Q: What does SOGGA11 give for MoPt<sub>5</sub> (Cmmm)?
A: The mean density of states in a window of roughly ±0.2 eV centred on E<sub>F</sub> is 1.087 states/eV per atom.

Q: What does DFT (PBEsol) give for TiNiCo4 (F-43m)?
A: The mean density of states in a window of roughly ±0.2 eV centred on E<sub>F</sub> is 1.562 states/eV per atom, the spin polarization around the Fermi energy is -69.53 % and the max. atomic spin moment m<sub>s</sub> is 1.353 μ_B.

Q: What does revTPSS give for MgScZr (P3m1)?
A: The mean density of states in a window of roughly ±0.2 eV centred on E<sub>F</sub> is 1.133 states/eV per atom.

Q: What does PBEsol+SOC give for Ag<sub>6</sub>AlTi (Pmm2)?
A: The mean density of states in a window of roughly ±0.2 eV centred on E<sub>F</sub> is 0.485 states/eV per atom, the max. atomic spin moment m<sub>s</sub> is 0.346 μ_B and the max. abs. orbital moment on a single atom is 0.010 μ_B.

Task: estimate the r2SCAN meta-GGA result for Si<sub>6</sub>VW<sub>2</sub>(001) (C222) (12.9 Å film).
Answer: mean density of states in a window of roughly ±0.2 eV centred on E<sub>F</sub> 0.418 states/eV per atom

Task: estimate the N12 result for HfNbPbTi (P4mm).
Answer: mean density of states in a window of roughly ±0.2 eV centred on E<sub>F</sub> 0.694 states/eV per atom, Fermi-surface average of v<sub>F</sub> 3.700 10⁵ m/s, modulus of rigidity (Hill average) 48.62 GPa, E<sub>VRH</sub> 128.5 GPa, C<sub>11</sub> 176.0 GPa and C<sub>12</sub> 107.1 GPa

Task: estimate the sX-LDA result for HfIr (P4/mmm).
Answer: mean density of states in a window of roughly ±0.2 eV centred on E<sub>F</sub> 0.692 states/eV per atom and Fermi-surface average of v<sub>F</sub> 6.071 10⁵ m/s

Task: estimate the DFT (PBEsol) result for In<sub>2</sub>IrMg<sub>4</sub>Pt (P-6m2).
Answer: mean density of states in a window of roughly ±0.2 eV centred on E<sub>F</sub> 0.511 states/eV per atom, modulus of rigidity (Hill average) 30.88 GPa, E<sub>VRH</sub> 83.27 GPa, C<sub>11</sub> 161.6 GPa, C<sub>12</sub> 107.5 GPa and C<sub>13</sub> 40.78 GPa

Task: estimate the SOGGA11 result for Pb2Cd3SeTe4 (I4mm) (at 1.5 GPa).
Answer: mean density of states in a window of roughly ±0.2 eV centred on E<sub>F</sub> 0.150 states/eV per atom

Q: What does LDA (VWN) give for Fe<sub>3</sub>Nb<sub>2</sub>Ni (R-3m) (spins parallel)?
A: The mean density of states in a window of roughly ±0.2 eV centred on E<sub>F</sub> is 1.071 states/eV per atom, the spin polarization around the Fermi energy is 27.28 % and the max. atomic spin moment m<sub>s</sub> is 1.007 μ_B.

Q: What does HISS give for Pt2CoAl3 (P4/mmm) (-0.75% uniaxial strain along [110])?
A: The mean density of states in a window of roughly ±0.2 eV centred on E<sub>F</sub> is 0.193 states/eV per atom.

Q: What does MVS give for bcc Fe (Im-3m) (-2.4% uniaxial strain along [111], other dimensions held)?
A: The mean density of states in a window of roughly ±0.2 eV centred on E<sub>F</sub> is 0.607 states/eV per atom, the Fermi-surface average of v<sub>F</sub> is 5.057 10⁵ m/s, the spin polarization around the Fermi energy is -62.61 % and the max. atomic spin moment m<sub>s</sub> is 2.641 μ_B.
In experiments on unstrained Fe (bcc, Im-3m), the ordered moment is 2.2 μB (for Fe, 0 K, neutron diffraction).

Q: What does DFT (PBEsol) give for TaHfWMo (P4mm) (on the lattice of TaNbWMo)?
A: The mean density of states in a window of roughly ±0.2 eV centred on E<sub>F</sub> is 1.080 states/eV per atom, the Fermi-surface average of v<sub>F</sub> is 5.239 10⁵ m/s, the Drude plasma energy ħω_p averaged over directions is 8.006 eV, the bare in-plane plasma frequency ω<sub>p</sub>,ab is 7.988 eV, the ħω_p,c is 8.042 eV and the orientationally averaged ρλ figure of merit is 5.064 10⁻¹⁶ Ω m².

Q: What does AM05 give for a slab cut parallel to the (0001) plane of Li (about 15 Å thick)?
A: The mean density of states in a window of roughly ±0.2 eV centred on E<sub>F</sub> is 0.508 states/eV per atom.

Task: estimate the r2SCAN meta-GGA result for MoCo5 (Cmmm) (-3% biaxial strain in the (100) plane).
Answer: mean density of states in a window of roughly ±0.2 eV centred on E<sub>F</sub> 0.927 states/eV per atom, spin polarization around the Fermi energy -31.22 %, max. atomic spin moment m<sub>s</sub> 1.714 μ_B and average in-plane stress (tensile positive) -8.647 GPa

Q: What does r2SCAN meta-GGA give for L12 CrPt<sub>3</sub> (+3% biaxial strain in the (110) plane, other dimensions held)?
A: The mean density of states in a window of roughly ±0.2 eV centred on E<sub>F</sub> is 1.290 states/eV per atom, the Fermi-surface average of v<sub>F</sub> is 3.227 10⁵ m/s, the spin polarization around the Fermi energy is 49.19 % and the max. atomic spin moment m<sub>s</sub> is 3.031 μ_B.
In the lab, unstrained CrPt3 (Pm-3m) shows an ordered moment of 2.88 μB (for Cr, polarized neutron diffraction).